DFT results

Q: What does Eliashberg theory (on r2SCAN's linear response, with PBEsol's spin-orbit correction) give for PtTe [#166] (spin-orbit: if heavy)?
A: The isotropic Eliashberg T_c is 0.2 K, the anisotropic Migdal–Eliashberg critical temperature T_c (r²SCAN, SOC-corrected where applicable) is 0.3 K, the electron-phonon interaction constant λ is 0.42, the logarithmic average phonon frequency ω_log in r2SCAN, including any spin-orbit correction is 9.5 meV, the γ (r2SCAN, with SOC correction if any) is 3.03 mJ/(mol K²) and the London magnetic penetration depth of the defect-free crystal (r2SCAN plus any SOC correction) is 43 nm.
Experimentally, it has a superconducting temperature of 0.57 K (by resistivity, susceptibility and heat capacity, on single crystals) and a Sommerfeld coefficient of 3 mJ/(mol K²) (from 0.63 to 2.3 K, from the heat capacity, on a single crystal).

Task: estimate the Eliashberg theory (on r2SCAN's linear response, with PBEsol's spin-orbit correction) result for PdBi2 [I4/mcm] (spin-orbit: if heavy).
Answer: isotropic Eliashberg T_c 4.4 K, anisotropic Migdal–Eliashberg critical temperature T_c (r²SCAN, SOC-corrected where applicable) 4.5 K, electron-phonon interaction constant λ 1.00, logarithmic average phonon frequency ω_log in r2SCAN, including any spin-orbit correction 6.4 meV, γ (r2SCAN, with SOC correction if any) 6.70 mJ/(mol K²) and London magnetic penetration depth of the defect-free crystal (r2SCAN plus any SOC correction) 70 nm
In experiments on PdBi2 (I4/mmm), the Sommerfeld coefficient is 7.38 mJ/(mol K²) (at a low temperature, by relaxation calorimetry, on a single crystal). In experiments on PdBi2 (phase not stated), the superconducting temperature is 1.7 K (lower-Tc of two crystal structures). In experiments on PdBi2 (alpha, monoclinic centrosymmetric, C2/m), the electron–phonon coupling constant is 0.54 (single crystal, by McMillan's formula, heat capacity with McMillan analysis).